Simulation summary

Al2 Li1 Pr1 in Cmcm; DFT-r2SCAN; calculated density 3.91 g/cm^3; total DOS at the Fermi energy 0.457 per eV per atom
F6 Li1 Mn1 Tl1 in P312; r2SCAN+U; heat of formation -2.60 eV atom⁻¹
Be1 Li1 Sb1 in F-43m; DFT-r2SCAN; theoretical bandgap energy 1.27 eV
Pd3 Rb2 Se4 in Fddd; r2SCAN+rVV10; calculated density 5.67 g/cm^3; E_hull (compound itself excluded from the hull) -58 meV per atom; cohesive energy of the solid 3.68 eV atom⁻¹
N1 Zr2 in I41/amd; DFT-r2SCAN; heat of formation -1.37 eV atom⁻¹
C1 Ge1 Pb1 S1 in P3m1, ε_biax = -1% in the (0001) plane; PBE+D3; volume 20.5 A^3/atom
Ba in I4/mmm; DFT-PBEsol; theoretical bandgap energy 0.00 eV; vs experiment: Ba (phase not stated): band gap 0 eV (metallic, no gap)
Cu1 S2 Sb1 in P3m1; PET-MAD-S 1.6 (machine-learned potential); lowest zone-center optical phonon frequency (negative if imaginary) 37.17 cm⁻¹
zinc-blende ZnSe in F-43m, at 1.5 GPa; DFT-PBE; theoretical minimum direct band gap 1.238 eV; vs experiment: ZnSe (F-43m): band gap 2.7 eV (p-type)
B1 C3 N3 Sr2 in Cm; DFT-r2SCAN; volume 16.3 A^3/atom
ordered PdSi0.75Ge0.25 in R3; DFT-PBE; theoretical bandgap energy 0.00 eV
Ti3 W5 in R32, fixed W5Mo3 cell; DFT-PBEsol; mean density of states in a window of roughly ±0.2 eV centred on EF 1.126 states/eV per atom
CdI2-type HfSe2; rev-vdW-DF2; theoretical bandgap energy 0.35 eV; vs experiment: band gap 1.13 eV (1T octahedral layered)
Ag2 Ge1 S3 in Cmc21; DFT-r2SCAN; mode-averaged longitudinal polar-optical phonon energy 29 meV; electronic dielectric constant used for the polaron calculation 7.19; static dielectric constant ε0 in the Fröhlich polaron model 10.3
Na4 O8 Pb3 in R-3m; DFT-r2SCAN; calculated density 6.80 g/cm^3; cohesive energy of the solid 3.66 eV atom⁻¹
hcp Zn in P63/mmc, at 12 GPa; DFT-r2SCAN; lowest zone-center optical phonon frequency (negative if imaginary) 93.12 cm⁻¹
SrCaGa6 in Imma; r2SCAN+rVV10; spin polarization P of the electric current (P < 0 for minority spin) 0.0 %; √⟨v_F²⟩ 6.62 10⁵ m/s; lowest plasma frequency ωp along any direction 1.17 eV; ρ0λ 24.8 10⁻¹⁶ Ω m²; ρλ along the best axis 17.2 10⁻¹⁶ Ω m²; highest ρλ among the transport axes 182.2 10⁻¹⁶ Ω m²
Bi1 Sb3 Se1 Te5 in Cm; DFT-PBE; heat of formation -0.17 eV atom⁻¹
cubic AlP; DFT-PBEsol; volume 20.4 A^3/atom
Si(CN2)2 in P-4n2; DFT-HSE06; theoretical minimum direct energy gap 5.88 eV
NbIO6 in P312, (0001) surface; HSE06, with the vacuum from r2SCAN+rVV10; surface HSE06 ionisation potential (IP) 10.87 eV; depth of the HSE06 conduction band edge below the vacuum level at the most stable surface 7.82 eV
Ni1 Ru1 in P4/mmm; DFT-PBEsol; resistivity ρ at 300 K 10.8 μΩ cm
Ag1 Cl4 Ni1 in P2/m; r2SCAN+U+rVV10; heat of formation -0.73 eV atom⁻¹
Bi1 La2 in I4/mmm; DFT-PBE; calculated density 7.82 g/cm^3; E_hull (compound itself excluded from the hull) -6 meV per atom; cohesive energy of the solid 4.42 eV atom⁻¹; total DOS at the Fermi energy 1.48 per eV per atom
Na1 O6 Ru2 Sr1 in I4/mmm; DFT-r2SCAN; net magnetization 0.50 μB/atom
As2 Eu1 Th2 in Pnma; DFT-r2SCAN; maximum on-site magnetic moment 6.86 μB; volume magnetization μ0M 0.00 T; absolute spin polarisation at the Fermi level 0.0 %; lowest energy among non-FM spin configurations, referenced to FM -42 meV per magnetic atom
K2Tl2SiTe4 in Cc; r2SCAN+rVV10; heat of formation -0.63 eV atom⁻¹
Al1 Pt1 Ta1 in F-43m; DFT-r2SCAN; calculated density 12.18 g/cm^3; E_hull (compound itself excluded from the hull) 26 meV per atom; cohesive energy of the solid 6.52 eV atom⁻¹
Li2HgSnTe4 in I-42m; r2SCAN+rVV10; theoretical bandgap energy 0.86 eV
Rb1 Sc1 Te2 in R-3m; DFT-PBE; net magnetization 0.00 μB/atom
AuCu3-type YIn3; DFT-PBEsol; calculated density 7.558 g/cm^3; average nearest-neighbor distance 3.229 Å; lattice constant a 4.566 Å; average Y-site bond length (12 nearest neighbors) 3.229 Å; vs experiment: a = 4.593 Å
Ag1 Mo1 in P4/nmm; DFT-PBEsol; heat of formation 0.41 eV atom⁻¹